CsRbAu₂H₄ (R3̄m, no. 166) / HSE06 / calculated band-gap energy 3.96 eV
NaNbO2 (P63/mmc) / LAK (remark: doubtful: it includes the strain energy of another functional's geometry) / formation energy per atom -2.53 eV/atom
AlB2-type HfB2 (P6/mmm), -2.4% uniaxial strain along [0001] / LDA (VWN) / mean density of states in a window of roughly ±0.2 eV centred on E_F 0.106 states/eV per atom
YBiNb₂O₈ (C2, no. 5) / r²SCAN+rVV10 / formation energy per atom -2.93 eV/atom
C (Fd-3m), -1% biaxial strain in the (001) plane / Tersoff (force field) / E_strain 4.279 meV per atom / direction-averaged in-plane stress σ_ip (positive for tension) -12.32 GPa
TiVSi₄(110) slab (F222, no. 22), 4.1 Å film / revPBE / calculated band-gap energy 0.00 eV
Tl₂CuMnCl₆ (Cmcm, no. 63) / r²SCAN+U / highest magnetic moment on any atom 4.33 μ_B / μ_0M_s 0.20 T / abs(P(E_F)) 100 % / energy change from FM to the most stable non-FM ordering 25 meV per magnetic atom
Sb2O3 (Fd-3m) / r²SCAN+rVV10 / theoretical density 5.67 g cm⁻³ / cohesive energy 4.27 eV/atom [lab value: density 5.5837 g/cm³ (senarmontite, cubic, 299 K, X-ray density); Sb2O3 (phase not stated): cohesive energy 4.14 eV per atom (heats of formation)]
VCrIr₆ (Fm3̄m, no. 225), double counting: fixed, kelvin: 600 / PBEsol+DMFT at 600 K with a fixed double counting, paramagnetic / DMFT spectral gap in the paramagnetic state 0.0 eV / DFT+DMFT mass enhancement factor 1.6 / DMFT-calculated electronic heat capacity coefficient per f.u. 33.4 mJ/(mol K²) / DMFT long-time local moment along one axis in the paramagnetic state, maximum over sites 1.2 μ_B / largest equal-time local moment ⟨m_z²⟩^(1/2) from dynamical mean-field theory (DMFT) 2.31 μ_B
MnGeTeO₆ (P4₂nm, no. 102) / r²SCAN / theoretical density 6.01 g cm⁻³ / energy relative to competing phases 136 meV per atom / cohesive energy 4.44 eV/atom / density of states at the Fermi energy 0.15 per eV per atom
Li2CaO2 (P-3m1) / HSE06 / formation energy per atom -2.31 eV/atom
chalcopyrite-type ZnSnSb₂(110) slab, 6.8 Å film / HSE06 / calculated smallest direct gap 0.815 eV [lab value: bulk ZnSnSb2 (I-42d): band gap 0.4 eV]
Lu₂(O₂)F₄ (P1̄, no. 2) / r²SCAN (remark: without LO-TO splitting) / highest Γ-point phonon frequency 863 1/cm
monoclinic Rb₂MoO₄ / r²SCAN / energy gain on self-trapping of an excess electron 0.93 eV / energy of the self-trapped electron level below the conduction band edge 2.19 eV / energy level below the CBM of an electron self-trapped on Mo 2.19 eV
MgAl7 (P-6m2) / PBE+D3 / mean density of states in a window of roughly ±0.4 eV centred on E_F 0.371 states/eV per atom
Sr₂ScReO₆ (P2₁/c, no. 14) / r²SCAN / highest magnetic moment on any atom 0.89 μ_B / μ_0M_s 0.00 T / energy change from FM to the most stable non-FM ordering -9 meV per magnetic atom
AgCuSi (P6₃/mmc, no. 194) / PET-MAD-S 1.6 (machine-learned potential) / elastic constant C44 2.49 GPa / ν_VRH 0.445
CsBH4 (P4/nmm) / r²SCAN+rVV10 / cell volume per atom 13.9 Å3/atom
cubic ZrOS / HSE06@PBE / calculated smallest direct gap 4.481 eV
LaCuTe (Pnma, no. 62) / r²SCAN / theoretical density 6.59 g cm⁻³ / cohesive energy 4.35 eV/atom / density of states at the Fermi energy 0.092 per eV per atom
K2SiO3 (Cmcm) / r²SCAN / bulk modulus B_0 52 GPa
Sb2Te3 (R-3m), sheet, 1 layer / PBE+D3(BJ) / energy of cleavage 0.48 J/m^2
La2Cu2Ag (P4/mbm) / r²SCAN / cell volume per atom 23.3 Å3/atom
B2 MnRh(110) slab, 4.2 Å film / LDA / average distance from each atom to its closest neighbor 2.496 Å / geometric slab thickness excluding atomic radii 2.220 Å / minimum nearest-neighbour distance 2.496 Å